DFT results

formula; space group; system; theory; remark; result; observed
cubic cadmium oxide (CdO); Fm3̄m; -; PBEsol; without LO-TO splitting; top zone-centre optical mode 254 cm⁻¹; highest zone-centre phonon = 262 cm⁻¹ (rocksalt, infrared measurements)
tetragonal HfCd; P4/nmm; -; PBE; doubtful; avg. Fermi velocity vF 4.572 10⁵ m/s; -
orthorhombic SrFe₂O₄; Pmna; -; r2SCAN+U; -; net magnetic moment μ 0.00 μB/atom; -
InGaP2; P3m1; -0.8% biaxial strain in the (0001) plane; GFN1-xTB (tight binding); -; minimum optical phonon frequency ω_min at the Γ point (imaginary modes negative) 53.46 cm⁻¹; -